Computed values

We ran r2SCAN+rVV10 on WC-type ZrTe (10-10)/tetragonal FeGa3 (001) (remark: this method failed a lab check: work of separation) and found that its interface separation energy is 0.728 J/m2. When Ta3B4 on Ge(111) is calculated with r2SCAN with HSE06 band edges (remark: this method failed its lab check), the n-type Schottky barrier is 0.74 eV and the p-type Schottky barrier is -0.09 eV. We ran PBEsol on ordered ZrSe0.5S0.5 (space group P-3m1) and found that its calculated band gap is 0.00 eV. When CuAuS4 (space group P2/c) is calculated with r2SCAN (remark: may be too low, without LO-TO splitting), the largest phonon frequency in the Brillouin zone is 465 cm^-1. We ran r2SCAN on amorphous Si0.7B0.3O1.85 on GaN (remark: a learned potential made the glass) and found that its dielectric film density is 2.131 g cm⁻³ and its high-frequency dielectric constant of the insulator is 2.112. We ran r2SCAN + SOC on conduction electrons in HfSi2O6 (space group C2/c) (remark: The electrons are so heavy that they may hop rather than move in bands, which the calculation assumes) and found that its Seebeck coefficient at 300 K and a carrier concentration of 1e+18 cm⁻³ is -760 uV/K, its Seebeck coefficient at 300 K and a carrier concentration of 1e+19 cm⁻³ is -562 uV/K, its Seebeck coefficient at 300 K and a carrier concentration of 1e+20 cm⁻³ is -364 uV/K and its Seebeck coefficient at 300 K and a carrier concentration of 1e+21 cm⁻³ is -167 uV/K. We ran HSE06 + SOC on holes in AgAlO2 (space group P63/mmc) and found that its highest power factor normalised by the relaxation time at 300 K is 58 ×10¹⁰ W/(m K² s), its highest power factor normalised by the relaxation time at 600 K is 94 ×10¹⁰ W/(m K² s) and its highest power factor normalised by the relaxation time at 900 K is 120 ×10¹⁰ W/(m K² s). We ran r2SCAN on a (103) slab of ZrCo2Si2 (space group I4/mmm) (terminated by Co over Si) and found that its workfunction is 4.50 eV. When AgAlS2 (space group R-3m) (biaxially strained by +2% in the (0001) plane) is calculated with rev-vdW-DF2, the cell volume per atom is 20.3 A^3/atom. When unstrained AgAlS2 (P3m1) is measured, the volume is 18.14 Å³/atom (diffraction). We ran r2SCAN+rVV10 on In3AlCl6 (space group Cmc21) and found that its formation energy is -1.33 eV per atom. When Ca2LaAg4 (space group Immm) is calculated with r2SCAN, the orbital-resolved DOS at E_F for Ca 3d (eV⁻¹ per Ca atom) is 0.47, the orbital-resolved DOS at E_F for La 5d (eV⁻¹ per La atom) is 1.36, the orbital-resolved DOS at E_F for La 4f (eV⁻¹ per La atom) is 0.14 and the orbital-resolved DOS at E_F for Ag 4d (eV⁻¹ per Ag atom) is 0.032. When Ca2Au4ZnSi3 (space group P-4m2) is calculated with r2SCAN, the dip position in the reflection spectrum is 510 nm and the reflectance at the dip is 50 %. We ran r2SCAN on SnNb3O6 (space group P63/mcm) (remark: has imaginary modes; may be too low, without LO-TO splitting) and found that its largest phonon frequency in the Brillouin zone is 668 cm^-1. We ran r2SCAN+rVV10 on NaTcCl4 (space group P-1) and found that its abs(C_Q) for Tc is 71.5 MHz and its highest ν_NQR(Tc) is 11.9 MHz. We ran r2SCAN+rVV10 on CaSnN2 (space group Pna21) and found that its formation energy is -0.64 eV per atom. When HfIr5Al4 (space group P4/mmm) is calculated with HSEsol (remark: doubtful), the DOS within ~0.4 eV of E_F is 0.132 states/eV per atom. When N2TeSe2 (space group C2/m) is calculated with r2SCAN+rVV10, the in-plane electron effective mass is 0.14 m_e, the conduction-band density-of-states effective mass is 0.57 m_e, the effective density of states for electrons at T = 300 K is 1.1e+19 cm⁻³, the energy separation between the two lowest conduction bands is 0.70 eV, the hole effective mass m_p* is 0.85 m_e and the in-plane hole mass is 0.57 m_e. We ran r2SCAN on Mg3TeO6 (space group R-3) (gap: HSE06, wavelength: 193, thickness: 500) and found that its calculated E_P at the smallest direct gap is 0.00 eV. When In2HfSe3 (space group P21/m) is calculated with r2SCAN+rVV10 (remark: may be too low, without LO-TO splitting), the largest phonon frequency in the Brillouin zone is 210 cm^-1. When K2Mn3Cl8 (space group C2/m) is calculated with r2SCAN+U+rVV10 shifted to the HSE06 gap, the refractive index at 589 nm for light polarized at 9° to a is 1.70, the refractive index at 589 nm approximately along c* is 1.71 and the refractive index at 589 nm for light polarized along b is 1.71. We ran r2SCAN on ZnPdRh2O6 (space group Cmmm) and found that its EFG V_zz (Zn) is 8.32 ×10²¹ V/m², its asymmetry parameter η of the Zn EFG tensor is 0.12, its abs(C_Q) for Zn is 24.5 MHz, its highest ν_NQR(Zn) is 7.34 MHz, its EFG V_zz (Rh) is 8.00 ×10²¹ V/m² and its asymmetry parameter η of the Rh EFG tensor is 0.82. We ran r2SCAN+rVV10 on K3ScP2 (space group Ibam) (300 K) and found that its median MFP of heat-carrying phonons is 9.7 nm, its median v_g of heat-carrying phonons is 2.1 km s⁻¹ and its median lifetime of the phonons responsible for heat conduction is 5.0 ps. When BaPt5Ge2 (space group Immm) is calculated with r2SCAN, the bulk elastic modulus is 144 GPa. We ran r2SCAN on LaFeNi3Cu (space group P-6m2) and found that its d ln M/d ln V is 0.82 and its bulk modulus B is 128 GPa.